DFT results

1. BaCaZr2O6 (space group Imm2): r2SCAN meta-GGA largest purely electronic Pockels coefficient rel 0.65 pm/V
2. CaP₄O₁₁ (space group P2₁/c, #14): r2SCAN meta-GGA elastic modulus c11 36.0 GPa, elastic modulus c12 13.3 GPa, elastic modulus c13 24.0 GPa, elastic modulus c22 62.8 GPa, elastic modulus c23 21.6 GPa, elastic modulus c33 90.8 GPa
3. KNaAl2O(AsO4)2 (space group Pnma): r2SCAN+SOC band gap Eg including spin-orbit coupling (r2SCAN) 4.57 eV
4. ZrSc₂La (space group P4/mmm, #123): r2SCAN meta-GGA nearest-neighbour Sc–Zr distance 3.18 Å, smallest lanthanum–lanthanum separation d_min 3.33 Å
5. Ti₆Zr₄KCs₇Ge₆O₃₅Te (space group P1, #1): r2SCAN meta-GGA calculated band gap 2.81 eV
6. C₁₆H₁₂Br₂CuN₂O₂ (space group P1̄, #2): HSE06 hybrid DFT maximum magnitude of the atomic-sphere moment μ(Cu) 0.70 Bohr magnetons
7. Al₅Co₂La (space group Immm, #71): r2SCAN meta-GGA elastic modulus c44 52.5 GPa, elastic modulus c55 54.5 GPa, elastic modulus c66 86.0 GPa
8. TiO₂(H): r2SCAN meta-GGA atomic volume 12.8 Å3/atom [expt.: TiO2 (P42/mnm): volume 10.38 Å³/atom (diffraction)]